Computed values

[HSE06@PBE] zircon-type LuPO4 (space group I41/amd): calculated smallest direct gap = 7.996 eV; vs experiment: band gap 8.3 eV
[HSE06@PBE] GaAs, at 6 GPa: calculated smallest direct gap = 1.918 eV; vs experiment: GaAs (F-43m) at ambient pressure: band gap 1.42 eV (300 K, bulk)
[GW (G₀W₀@PBE)] LiBeSb (space group P4/nmm, #129): calculated smallest direct gap = 1.296 eV
[PBEsol+D3(BJ)] Al2BAs3 (space group P3m1, #156), shear strain of +2.4% between the [1-100] and [0001] directions: calculated smallest direct gap = 0.443 eV
[DFT-HSE06] 3C-SiC (space group F-43m): calculated smallest direct gap = 5.753 eV; vs experiment: smallest direct gap 6.0 eV (cubic, 300 K)
[GW (G₀W₀@PBE)] Mg2Si (space group Fm-3m, #225): calculated smallest direct gap = 2.450 eV; vs experiment: smallest direct gap 2.1 eV (fluorite, Γ15 to Γ1 transition, from optical spectra)
[GW (G₀W₀@PBE)] BN (space group P-6m2, #187): calculated smallest direct gap = 6.123 eV; vs experiment: BN (hexagonal (h-BN), P63/mmc): smallest direct gap 6.45 eV (film, doped, 300 K, photocurrent excitation spectroscopy)
[DFT-PBE] Ga3PAs2 (space group P3m1), (11-20) surface, 7.9 Å film: calculated smallest direct gap = 1.362 eV
[DFT-PBEsol] CaZn2P2 (space group P-3m1, #164), uniaxial [0001] strain of -3%: calculated smallest direct gap = 0.729 eV
[HSE06@PBE] antifluorite Li2Se, at 6 GPa: calculated smallest direct gap = 5.105 eV
[DFT-PBEsol] GaAlN2 (space group P4/mmm), +1.5% uniaxial strain along [110], other dimensions held: calculated smallest direct gap = 1.956 eV
[HSEsol] NaN3 (space group C2/m, #12): calculated smallest direct gap = 5.762 eV